Computed values

## NiZrTe₂ in Pmna, No. 53
r2SCAN results
net spin moment: 0.00 μB/atom

## NbVAl₆ in P4/mmm, No. 123
r2SCAN results
volume per atom: 15.1 Å3/atom

## Ta₅Cr₄Ru in P4/mmm, No. 123
r2SCAN results
ε′(633 nm): 7.9
imaginary part of the dielectric function at 633 nm: 25

## IrAg in Pm-3m, No. 221
HSE06 results
E_form: 0.97 eV/atom

## ordered KInI₀.₅Br₂.₅ in P1, No. 1
PBEsol results
theoretical smallest valence-to-conduction band gap at the same k-point: 1.367 eV

## C₁₂H₁₇NO₅S in P-1, No. 2
r2SCAN+rVV10 results
distance between the nearest hydrogen and oxygen atoms: 1.01 Å
distance between the nearest hydrogen and nitrogen atoms: 1.02 Å
distance between the nearest carbon and hydrogen atoms: 1.08 Å
distance between the nearest carbon and oxygen atoms: 1.21 Å
first-neighbor distance r(C–C): 1.38 Å
distance between the nearest oxygen and sulfur atoms: 1.45 Å

## bilayer with MoSe₂ on top of Cu₂WS₄
r2SCAN+rVV10 with HSE06 band edges results
band offset CBM(MoSe₂) − CBM(Cu₂WS₄): 0.0202 eV

## Ga₂Al₂P₃N in P3m1, No. 156
PBE0 results
theoretical E_g: 0.86 eV

## InSn₂SbSe₅ in Cmc2₁, No. 36
r2SCAN+rVV10 results
theoretical direct gap E_g,dir with spin-orbit coupling included: 1.05 eV

## MnZr₂TiS₆ in R3, No. 146
r2SCAN results
density of states at the Fermi energy: 0.19 per eV per atom

## Ba3CaO4 in R-3c
r2SCAN results
elastic shear modulus: 22 GPa
Young's modulus of elasticity: 59 GPa

## Hf₃In₃Al₂ in P-62m, No. 189
r2SCAN results
plasma frequency ω_p: 3.35 eV
RMS Fermi velocity: 4.40 ×10⁵ m/s
ρλ: 22.4 ×10⁻¹⁶ Ω m²
lowest Drude plasma frequency: 2.10 eV
largest principal plasma frequency: 4.99 eV
ρ × λ (best axis): 11.0 ×10⁻¹⁶ Ω m²

## sapphire (Al₂O₃), F–C complex (F_O–C_Al)
HSE06 results
remark: C_Al–F_O(-3) has rearranged away from the named sites; C_Al–F_O can rearrange into a lower defect
(0/-3) defect level above the top of the valence band: 5.42 eV
(0/-3) defect level below the bottom of the conduction band: 2.68 eV

## AcRhF₇ in P2₁, No. 4
HSE06 results
theoretical minimum vertical gap between the valence and conduction bands: 2.34 eV

## calcium-ferrite-type CaGa2O4 in Pnma, atoms: as cut
G0W0@r2SCAN results
theoretical G0W0 band gap: 5.79 eV

## TaSiAs(001) surface in P4/nmm, No. 129
r2SCAN results
work function: 5.21 eV

## ordered Hf₀.₂₅Ti₀.₇₅O₂ in Ia-3, No. 206
HSE06 results
remark: without LO-TO splitting
top zone-centre optical mode: 783 cm⁻¹

## TbMoB4 in Pbam, at 300 K
r2SCAN results
cubic anharmonic force as a percentage of the harmonic force at classical thermal displacements: 12
percentage of the inverse lifetime of heat-carrying phonons due to four-phonon collisions: 2
percentage of κ_lat carried by phonon coherences: 1

## TaMnRuSn in F-43m
r2SCAN results
distance to the convex hull: 93 meV per atom
atomisation energy per atom: 5.36 eV/atom
density ρ: 12.48 g/cm³
formation energy with SOC: -0.172 eV/atom

## MgMnAsO₆ in P-31c, No. 163, T = 600 K
r2SCAN+U results
median mean free path of heat-carrying phonons: 9.4 nm
median heat-carrier speed: 3.7 km/s
median phonon lifetime (heat-carrying modes): 2.4 ps

## VCo6Ge in P4/mmm, -1.5% biaxial strain in the (001) plane
TASK results
remark: doubtful
N(E) within ~0.2 eV of E_F: 1.093 states/eV per atom
spin polarization around the Fermi energy: -68.28 %
largest local spin magnetic moment μ_spin: 1.696 μ_B

## Ba₄Ag₃ in R-3m, No. 166
r2SCAN results
absorption cross section per unit volume of a small sphere in water from 400 to 700 nm: 30 μm²/μm³
absorption cross section per unit volume of a small sphere in water from 700 to 1350 nm: 14 μm²/μm³

## HfNbC in Pmn2₁, No. 31
r2SCAN results
E_form: -0.63 eV/atom

## cubic PbTiO3 in Pm-3m
PBEsol results
E_form: -2.37 eV/atom
expt.: PbTiO3 (P4mm): formation enthalpy -1191 kJ/mol (single crystal, 298 K, Knudsen effusion mass spectrometry with DSC heat capacities)

## C₃₂H₂₆N₂O₄ in P-1, No. 2
r2SCAN+D3(BJ) results
remark: doubtful: the cell isn't fully relaxed
VRH shear modulus G: 4.91 GPa
Young's modulus (Voigt–Reuss–Hill average): 13.21 GPa
isotropic Poisson ratio (VRH): 0.346

## Sr₂MgPt₄Si₃ in P-4m2, No. 115
r2SCAN results
DOS at E_F with SOC: 0.50 per eV per atom

## DyFe₅P₃ in Pnma, No. 62
r2SCAN results
⟨V_Bader⟩(Dy): 14.6 Å^3
⟨V_Bader⟩(Fe): 11.0 Å^3
⟨V_Bader⟩(P): 16.6 Å^3

## C₁₆H₁₁N₃ in P-1, No. 2
r2SCAN+rVV10 results
m_e* (3° from [111]): 3.7 mₑ
m_e* (14° from [10−1]): 9.0 mₑ
m_e* (18° from [1−10]): 15 mₑ

## B1 SrO, O monovacancy (V_O)
r2SCAN with HSE06 band edges results
remark: further charges may be stable
number of singly occupied orbitals in the +2 charge state: 0.00
number of singly occupied orbitals in the +1 charge state: 1
number of singly occupied orbitals in the 0 charge state: 0.00

## KSb(NO₃)F₃ in Pbca, No. 61
r2SCAN results
theoretical direct gap E_g,dir with spin-orbit coupling included: 3.73 eV

## HgBrCl in P2₁/m, No. 11
HSE06 results
theoretical minimum vertical gap between the valence and conduction bands: 3.57 eV
bandgap calculated with spin–orbit coupling (SOC): 3.31 eV
theoretical direct gap E_g,dir with spin-orbit coupling included: 3.48 eV

## HfO2 in Pca21, Hf vacancy, in the growth that favours it most
r2SCAN with HSE06 band edges results
formation energy (charge -4, Fermi level at VBM): 13.77 eV